{"formula": "UB12 (D2f, Fm-3m, 52 atoms per cell)", "source": "experimental", "volume of the conventional unit cell [Å³]": 416.8}
{"formula": "MnSe (rock salt, Fm-3m, Z = 4)", "source": "experimental", "volume of the conventional unit cell [Å³]": 162.7}
{"formula": "Ca2B5BrO9 (Pnn2, 68 atoms per cell, diffraction)", "source": "experimental", "volume of the conventional unit cell [Å³]": 807.2}
{"formula": "InP3 (R-3m, hexagonal axes, 24 atoms per cell)", "source": "experimental", "volume of the conventional unit cell [Å³]": 475}
{"formula": "NaBa4(BN2)3 (Im-3m, Z = 2, X-ray diffraction)", "source": "experimental", "volume of the conventional unit cell [Å³]": 496.2}
{"formula": "La5Ge3 (P63/mcm, Z = 2)", "source": "experimental", "volume of the conventional unit cell [Å³]": 476.2}
{"formula": "CePt2 (MgCu2 type (C15), Fd-3m, Z = 8, X-ray diffraction)", "source": "experimental", "volume of the conventional unit cell [Å³]": 461.9}
{"formula": "UGa2 (AlB2 type, P6/mmm, 3 atoms per cell, powder, 298 K, synthesized by diffusion sintering, X-ray diffraction)", "source": "experimental", "volume of the conventional unit cell [Å³]": 61.7}
{"formula": "ErFe6Sn6 (Cmcm, 104 atoms per cell, diffraction)", "source": "experimental", "volume of the conventional unit cell [Å³]": 1784}
{"formula": "SrV2Ni2O8 (I41cd, 104 atoms per cell, diffraction)", "source": "experimental", "volume of the conventional unit cell [Å³]": 1231}
{"formula": "PuSe (Fm-3m, Z = 4)", "source": "experimental", "volume of the conventional unit cell [Å³]": 192.4}
{"formula": "AlFe2B2 (orthorhombic AlFe2B2 type, Cmmm, 10 atoms per cell, 300 K, X-ray powder diffraction)", "source": "experimental", "volume of the conventional unit cell [Å³]": 92.6}
{"formula": "C9H11NOS (P-1, 46 atoms per cell, 296 K, diffraction)", "source": "experimental", "volume of the conventional unit cell [Å³]": 467.1}
{"formula": "AlFe (CsCl type, Pm-3m, Z = 1)", "source": "experimental", "volume of the conventional unit cell [Å³]": 24.46}
{"formula": "CuCrO2 (delafossite, R-3m, hexagonal axes, 12 atoms per cell)", "source": "experimental", "volume of the conventional unit cell [Å³]": 131.3}
{"formula": "Na3PO4 (low-temperature, P-421c, 64 atoms per cell, powder, X-ray and neutron diffraction)", "source": "experimental", "volume of the conventional unit cell [Å³]": 796.5}
{"formula": "RhBO3 (calcite, R-3c, hexagonal axes, Z = 6)", "source": "experimental", "volume of the conventional unit cell [Å³]": 264.7}
{"formula": "Cs2In3 (I-4m2, 20 atoms per cell, diffraction)", "source": "experimental", "volume of the conventional unit cell [Å³]": 788.4}
{"formula": "GdH18C3S3O18F9 (P63/m, 104 atoms per cell, 80 K, diffraction)", "source": "experimental", "volume of the conventional unit cell [Å³]": 1203}
{"formula": "Ca2ZnSi2O7 (P-421m, Z = 2, diffraction)", "source": "experimental", "volume of the conventional unit cell [Å³]": 307.2}
{"formula": "LuNi4P2 (P42/mnm, Z = 2, polycrystal, powder X-ray diffraction)", "source": "experimental", "volume of the conventional unit cell [Å³]": 177.9}
{"formula": "K2CuC2O6 (Fdd2, Z = 8, diffraction)", "source": "experimental", "volume of the conventional unit cell [Å³]": 1242}
{"formula": "EuAl20V2 (Fd-3m, Z = 8, diffraction)", "source": "experimental", "volume of the conventional unit cell [Å³]": 3100}
{"formula": "C16H16N2O10Zn (P1, Z = 1, 293 K, diffraction)", "source": "experimental", "volume of the conventional unit cell [Å³]": 430.2}
{"formula": "BaZnFe6O11 (Y-type hexaferrite, R-3m, hexagonal axes, 114 atoms per cell)", "source": "experimental", "volume of the conventional unit cell [Å³]": 1302}
{"formula": "MgH4C4O6 (I222, Z = 4, 273 K, diffraction)", "source": "experimental", "volume of the conventional unit cell [Å³]": 569.3}
{"formula": "SrTiO3 (Pm-3m, 5 atoms per cell, diffraction)", "source": "experimental", "volume of the conventional unit cell [Å³]": 59.55}
{"formula": "Zn (hcp, P63/mmc, 2 atoms per cell, 293 K)", "source": "experimental", "volume of the conventional unit cell [Å³]": 30.22}
{"formula": "Sn7Ir3 (Im-3m, 40 atoms per cell, diffraction)", "source": "experimental", "volume of the conventional unit cell [Å³]": 818.2}
{"formula": "C7H5NO4 (P-1, 34 atoms per cell, 20 K, diffraction)", "source": "experimental", "volume of the conventional unit cell [Å³]": 337.1}
{"formula": "Ba6Fe25S27 (Pm-3m, Z = 1, 150 K, diffraction)", "source": "experimental", "volume of the conventional unit cell [Å³]": 1063}
{"formula": "C2H2O2Br (P21/c, 56 atoms per cell, 173 K, diffraction)", "source": "experimental", "volume of the conventional unit cell [Å³]": 744.3}